First-principles data

## Al1 Cu2 Hf1 (P63/mmc)
r2SCAN results
elastic constant C11: 258 GPa
elastic constant C12: 97.5 GPa
elastic constant C13: 86.0 GPa
elastic constant C33: 263 GPa
elastic constant C44: 80.2 GPa

## magnesium difluoride (MgF2) (Pa-3), external pressure of 2 GPa
LDA results
volume per atom: 9.5 Å³ per atom
lab value: MgF2 (P42/mnm) at ambient pressure: volume = 10.73 Å³/atom (diffraction)

## Al1 Sc1 Y2 (P4/mmm)
r2SCAN results
volume per atom: 25.8 Å³ per atom

## Ag6 Si2 Sr1 (P4/mmm)
r2SCAN results
mean atoms-in-molecules (AIM) charge on Sr: 1.41 e
mean atoms-in-molecules (AIM) charge on Ag: -0.14 e
mean atoms-in-molecules (AIM) charge on Si: -0.27 e

## Ba2GdCu3O6 (P4/mmm)
HSE06 results
maximum phonon frequency ω_max at Γ (HSE06, no NAC): 636 1/cm
IR intensity of the strongest mode (HSE06): 1842 km/mol per formula unit
summed intensity of all IR-active modes per unit volume with the HSE06 hybrid functional: 39.01 km/mol per Å³
HSE06 IR intensity ratio I_max/ΣI: 26 %

## ruthenia (RuO2) (P42/mnm)
r2SCAN results
real dielectric function ε1(633 nm): -0.76
imaginary part of the dielectric constant at a wavelength of 633 nm: 10

## Au1 In4 Ir1 Sr2 (Amm2), neutral antisite In on the Au sublattice (In_Au), 32-atom supercell, referenced to the pure elements
LAK results
remark: doubtful: it includes the strain energy of another functional's geometry
defect formation enthalpy ΔHf: 1.01 eV

## LaPd2Zn2 (C2/m)
r2SCAN results
Vzz at the La nucleus: -9.98 ×10²¹ V/m²
quadrupole asymmetry parameter for lanthanum: 0.18
magnitude of CQ(La): 49.7 MHz
frequency of the uppermost La NQR line: 10.6 MHz
Vzz at the Pd nucleus: 10.1 ×10²¹ V/m²
quadrupole asymmetry parameter for palladium: 0.18